When InZnF₃ (Pm3̄m) is calculated with HSE06, the calculated Eg (direct) is 3.980 eV.
We ran LDA on the (112̄0) NaScS₂ surface (R3̄m) (7.4 Å film) and found that its calculated Eg (direct) is 1.988 eV.
Experimentally, NaNO2 (Imm2) has an optical gap of 3.14 eV (293.15 K, optical absorption edge). We ran HSE06 on NaNO2 (Amm2) and found that its calculated Eg (direct) is 3.370 eV.
We ran r2SCAN+rVV10+SOC on ordered IrSnSe₀.₅S₀.₅ (Pc) and found that its calculated Eg (direct) is 0.750 eV.
When ordered AlP₀.₂Sb₀.₈ (Imm2) is calculated with HSE06, the calculated Eg (direct) is 1.403 eV.
When ScLu₂AlO₆ (C2/m) is calculated with HSE12s, the calculated Eg (direct) is 5.867 eV.
When Rb2CsNbO4 (I-42m) is calculated with HSE06, the calculated Eg (direct) is 4.981 eV.
When a sheet of SnCdSe2 is calculated with LDA, the calculated Eg (direct) is 0.614 eV.
When ScAs₃Se₄Te₂ (Cm) (on the lattice of ScSb3Se4Te2) is calculated with HSE06+D3(BJ), the calculated Eg (direct) is 0.970 eV.
When AlB₂P₂As (Imm2) (at 7.5 GPa) is calculated with PBEsol+D3 (remark: doubtful: the gap is so narrow that the bands may be crossed or inverted), the calculated Eg (direct) is 0.200 eV.
When Ba4SbTe2Cl (I4/mmm) is calculated with DD-PBE0, the calculated Eg (direct) is 1.359 eV.
We ran HISS on CdInAsS (R3m) and found that its calculated Eg (direct) is 1.196 eV and its hole effective mass (harmonic mean over directions) is 0.174 m_e.
When C2H4N4 (P21/c) (at 1.5 GPa) is calculated with N12, the calculated Eg (direct) is 5.000 eV.
Experiment gives GaInO3 (β-Ga2O3 type, C2/m) a band gap of 3.3 eV (approximate). We ran rev-vdW-DF2 on GaInO3 (R3m) and found that its calculated Eg (direct) is 0.539 eV.
We ran r2SCAN on the (100) surface of Ag2HgSiSe4 (I-42m) (8.8 Å film) and found that its calculated Eg (direct) is 0.603 eV.
Experiment gives unstrained SiC (3C, F-43m) a smallest direct gap of 6.0 eV (298 K). When 21H-SiC (P3m1) (-1.5% biaxial strain in the (0001) plane) is calculated with HSE06, the calculated Eg (direct) is 3.709 eV.
We ran HSE06 on BaAgPSe₃ (P2₁/m) (remark: doubtful) and found that its calculated Eg (direct) is 0.504 eV.
When SnSiO₃ (R3̄) is calculated with DD-r2SCANH, the calculated Eg (direct) is 4.853 eV.
We ran HSE12 on PtN₂O₂ (R3̄m) and found that its calculated Eg (direct) is 4.443 eV.
When unstrained PtS (P42/mmc) is measured, the band gap is 0.64 eV (thermal gap). When platinum monosulfide (P4₂/m) (+1% biaxial strain in the (100) plane) is calculated with HSE06, the calculated Eg (direct) is 1.243 eV, the E(ε) − E(0) is 2.843 meV atom⁻¹ and the ⟨σ∥⟩ (tension positive) is 2.378 GPa.
We ran HSE06 on LaCuS₂ (P3m1) (at 3 GPa) and found that its calculated Eg (direct) is 2.817 eV.
When Lu2ZnPtO6 (C2/m) is calculated with PBEsol, the calculated Eg (direct) is 1.867 eV.
Experiment gives unstrained GaSe (P-6m2) a smallest direct gap of 2.13 eV (10 K, quoted from Cingolani 1988). We ran HSE06+D3 on γ′-gallium(II) selenide (-1.5% biaxial strain in the (0001) plane) and found that its calculated Eg (direct) is 2.156 eV, its E(ε) − E(0) is 4.407 meV atom⁻¹ and its ⟨σ∥⟩ (tension positive) is -1.620 GPa.
We ran r2SCAN on Ga₆PAs₅ (Cm) (-1% biaxial strain in the (010) plane) and found that its calculated Eg (direct) is 1.215 eV.
When Ca₂SeH₂ (I4/mmm) (on the lattice of Sr2SeH2) is calculated with LDA, the calculated Eg (direct) is 1.998 eV.
When the (100) RaAg₂SnSe₄ surface (I222) (10.5 Å film) is calculated with HISS (remark: doubtful: the cells may differ in a second way, such as a distortion that only some of them made, so their differences needn't come from the stated change), the calculated Eg (direct) is 1.919 eV.
We ran DD-RSH-CAM on HfZrTiTeS₅ (P1) and found that its calculated Eg (direct) is 1.589 eV.
When Ba₃Hf₂PbO₉ (P3̄m1) is calculated with HISS, the calculated Eg (direct) is 5.763 eV.
We ran HSE06 on ordered Si₀.₅Ge₀.₁₂₅Sn₀.₃₇₅ (P2) (+2.4% uniaxial strain along [001], other dimensions held) (remark: doubtful) and found that its calculated Eg (direct) is 0.219 eV.
When MgCdZn₄S₂Se₄ (P1) is calculated with LDA, the calculated Eg (direct) is 1.260 eV.
When double perovskite strontium aluminum tantalate is calculated with DD-r2SCANH, the calculated Eg (direct) is 6.272 eV.
We ran r2SCAN-L on Ba₂LuPO₆ (Fm3̄m) (on the lattice of Ba2LuSbO6) and found that its calculated Eg (direct) is 2.924 eV.